Calculated properties

r2SCAN meta-GGA predicts that tetragonal MgIr₂Ga₂ in P4/mbm has a lattice constant a of 7.236 Å, a lattice constant c of 2.881 Å, a density of 12.07 g/cm³ and a mean distance to the nearest neighbour of 2.584 Å. HSEsol gives tetragonal LiGdF₄ in I4₁/a a lattice constant a of 5.182 Å and a lattice constant c of 10.872 Å. DFT (PBEsol) gives orthorhombic NbWCo₆ in Pmm2 a lattice constant a of 4.052 Å, a lattice constant b of 5.081 Å, a lattice constant c of 4.439 Å, a density of 11.45 g/cm³, a mean distance to the nearest neighbour of 2.477 Å and a mean distance from Nb to its 12 nearest neighbours of 2.552 Å. In the lab, GdRu2 (P63/mmc) shows a = 5.276, c = 8.904 Å (MgZn2 type (C14)). vdW-DF3-opt2 predicts that hexagonal GdRu₂ in P6₃/mmc has a lattice constant a of 5.233 Å and a lattice constant c of 8.941 Å. HSE06 hybrid DFT gives monoclinic Cs₂AuCuSe₂ in C2/m a lattice constant a of 15.76 Å, a lattice constant b of 5.500 Å, a lattice constant c of 5.466 Å, a density of 4.797 g/cm³, a mean distance to the nearest neighbour of 2.775 Å and a β of the conventional cell of 90.83 °. r2SCAN meta-GGA predicts that a substitutional bromine impurity at the tellurium site (site 3 of 3) in triclinic BaAg₂GeSeTe₃ in P1 (substituted fraction x = 1/12) has a lattice constant a of 6.830 Å, a lattice constant b of 6.839 Å, a lattice constant c of 7.084 Å, a mean distance from the doped site to its 3 nearest neighbours of 3.103 Å and a change in volume per atom of -0.624 %. DFT (PBEsol) predicts that monoclinic K₂CuGa₃Se₆ in C2/c has a lattice constant a of 10.996 Å, a lattice constant b of 11.013 Å and a lattice constant c of 20.739 Å. DFT (PBEsol) predicts that monoclinic Cs₂TiF₄Cl₂ in C2/m has a lattice constant a of 11.25 Å, a lattice constant b of 6.851 Å and a lattice constant c of 7.155 Å. DFT (PBEsol) gives Sr2Pt4AlSi3 in C222 a lattice constant a of 6.003 Å, a lattice constant b of 6.020 Å and a lattice constant c of 10.09 Å. Experiment gives unstrained BaAg2As2 (I4/mmm) a = 4.603, c = 10.867 Å (295 K, diffraction). r2SCAN meta-GGA gives tetragonal BaAg₂As₂ in I4/mmm (uniaxially strained by +1.6% along [001]) a lattice constant a of 4.544 Å, a lattice constant c of 11.44 Å, a density of 7.072 g/cm³, a mean distance to the nearest neighbour of 2.846 Å, a shortest distance from Ba to its first shell of neighbours of 3.472 Å and a longest distance from Ba to its first shell of neighbours of 3.652 Å. r2SCAN meta-GGA predicts that monoclinic Rb₂LaYTe₄ in P2/m has a lattice constant a of 8.029 Å, a lattice constant b of 4.633 Å, a lattice constant c of 8.912 Å, a density of 4.774 g/cm³, a mean distance to the nearest neighbour of 3.282 Å and a β of the conventional cell of 107.4 °. r2SCAN meta-GGA predicts that orthorhombic HgZnSe₂ in Pmn2₁ has a lattice constant a of 4.161 Å, a lattice constant b of 8.397 Å, a lattice constant c of 5.919 Å, a density of 6.808 g/cm³ and a mean distance to the nearest neighbour of 2.501 Å. r2SCAN meta-GGA predicts that NiAg8In5 in Amm2 (-1.5% biaxial strain in the (001) plane) has a lattice constant a of 4.534 Å, a lattice constant b of 3.063 Å, a lattice constant c of 36.98 Å, a density of 9.672 g/cm³, a mean distance to the nearest neighbour of 2.837 Å and a shortest distance from Ni to its first shell of neighbours of 2.859 Å. r2SCAN meta-GGA gives Fe2Pt2PdMn2Ni in C2/m a lattice constant a of 7.916 Å, a lattice constant b of 7.108 Å, a lattice constant c of 5.594 Å, a density of 11.57 g/cm³, a mean distance to the nearest neighbour of 2.660 Å and a β of the conventional cell of 134.9 °. DFT (PBEsol) gives a substitutional vanadium impurity at the iron site in cubic MnFe₂Si in Fm-3m (substituted fraction x = 1/16) (remark: doubtful) a lattice constant a of 5.534 Å, a mean distance from the doped site to its 8 nearest neighbours of 2.411 Å and a change in volume per atom of 0.796 %. r2SCAN+rVV10 gives trigonal Nb₃SnS₅Se₃ in P3m1 (under 1.5 GPa) a lattice constant a of 3.494 Å, a lattice constant c of 23.53 Å, a density of 5.304 g/cm³, a mean distance to the nearest neighbour of 2.536 Å, a shortest distance from S to its first shell of neighbours of 2.485 Å and a longest distance from S to its first shell of neighbours of 2.496 Å.